Simulation summary

crystal; symmetry; system; functional; remark; result; observed
KInSiTe₄; No. 23; temperature: 300; DFT-r2SCAN; -; c-axis κ_lat at room temperature from first-principles Boltzmann transport (r²SCAN) 1.67 W m-1 K-1; -
CaIrPd; No. 74; on the lattice of CaIrNi; BLYP; -; calculated band gap Eg 0.00 eV; -
junction between In₀.₂₅Al₀.₇₅As₀.₂₅P₀.₇₅ and zinc selenide (substrate: GaAs(110)); -; -; HSE06 with spin–orbit coupling; -; "VBO (In₀.₂₅Al₀.₇₅As₀.₂₅P₀.₇₅ − ZnSe) 0.332 eV; calculated band gap of In₀.₂₅Al₀.₇₅As₀.₂₅P₀.₇₅ 2.054 eV; calculated band gap of ZnSe 2.318 eV"; -
RbNaBeCl₄; No. 11; -; r2SCAN+rVV10; -; "effective mass of holes in the b direction 1.4 mₑ; hole effective mass at 6° from [101] 17 mₑ; hole effective mass at 14° from [101̄] 50 mₑ"; -
Ti3PoCl7; P3m1; -; r2SCAN with spin–orbit coupling; -; "magnetocrystalline anisotropy constant -6.63 MJ/m³; anisotropy energy E_ani -4.0 meV per magnetic atom; spin contribution to the magnetization 0.12 T"; -
Sr₂CaO₃; No. 164; La_Ca, in the growth that favours it most; r2SCAN with HSE06 band edges; further charges may be stable; formation energy for EF in the middle of the band gap -1.69 eV; -
C₁₈H₁₈ClFeN; No. 2; -; r2SCAN+rVV10; -; formation energy per atom -0.01 eV atom⁻¹; -
Ag₂SeF₆; No. 136; -; DFT-r2SCAN; -; "E_hull 63 meV atom⁻¹; cohesion energy 2.96 eV atom⁻¹; ρ 4.72 g/cc"; -
K₂NaSbSe₄; No. 121; -; r2SCAN+rVV10; -; "average Bader volume of K 21.1 Å3; average Bader volume of Na 10.6 Å3; average Bader volume of Sb 21.6 Å3; average Bader volume of Se 39.5 Å3"; -
U3Si; Pm-3m; -; DFT-r2SCAN; -; magnetic moment on the uranium atom 0.49 μ_B; -
Mg3MnN4; Pmn21; at 600 K; DFT-r2SCAN; -; "median mean free path Λ of thermal energy carriers 31 nm; median phonon group velocity (heat-carrying modes) 4.0 km s⁻¹; thermal-conductivity-weighted median phonon lifetime 6.9 ps"; -
cubic TiRu(100) on orthorhombic SrSi₆N₈(100); -; -; r2SCAN+rVV10; this method failed a lab check: work of separation; work of interfacial separation 3.44 J/m2; -
Y₂Pt₉Al; No. 65; -; DFT-r2SCAN; -; "reflectance at 450 nm 56 %; reflectance at 550 nm 62 %; reflectance at 633 nm 63 %; reflectance at 650 nm 63 %"; -
Ti₃NbFe; No. 12; -; DFT-r2SCAN; -; "μ_0M_s 0.032 T; spin polarization at EF -6 %"; -
AgRh₂F₁₁; No. 140; -; DFT-r2SCAN; "has imaginary modes; may be too low, without LO-TO splitting"; max. phonon frequency 709 cm^-1; -
Mn₃Sn₂; No. 166; -; DFT-r2SCAN; -; "largest sphere-integrated spin magnetisation 3.68 μ_B; energy by which the best altermagnetic configuration is favored over the best non-altermagnetic one -58 meV per magnetic atom"; Mn3Sn2 (Pnma): ordered moment 2.3 μB (powder, for Mn, neutron diffraction at low temperature)
PbCu₂SiSe₂Te₂; No. 5; -; PET-MAD-S 1.6 (machine-learned potential); -; formation energy per atom -0.25 eV atom⁻¹; -
Rh5IrSe8; P2/m; -; DFT-r2SCAN; -; volume per atom 18.6 A^3/atom; -
Ba2Au3Si; Pmm2; -; DFT-r2SCAN; -; "elastic stiffness constant C44 17.2 GPa; elastic stiffness constant C55 19.1 GPa; elastic stiffness constant C66 17.6 GPa"; -
Fm-3m GdSb(100) on F-43m AlSb(100); -; -; r2SCAN+rVV10; -; "minimum distance across the interface d_min 2.92 angstrom; dipole-induced potential shift at the interface -1.02 eV"; -
PtSiSb; Pbca; -; DFT-r2SCAN; -; "E_hull 0.0 meV atom⁻¹; cohesion energy 4.82 eV atom⁻¹; ρ 9.79 g/cc; SOC-corrected formation energy -0.507 eV atom⁻¹"; -
Ag₅SbSe₅; No. 12; -; DFT-r2SCAN; -; formation energy per atom -0.11 eV atom⁻¹; -
orthorhombic zirconium disilicide (001) on hexagonal carbon(0001); -; -; r2SCAN+rVV10; -; "work of interfacial separation 0.37 J/m2; minimum distance across the interface d_min 3.45 angstrom; work function of ZrSi₂ minus that of C 0.14 eV"; -
K3LuV2O8; P21/m; -; DFT-r2SCAN; -; "effective mass of holes in the b direction 9.0 mₑ; hole effective mass at 33° from the normal to the bc plane 13 mₑ"; -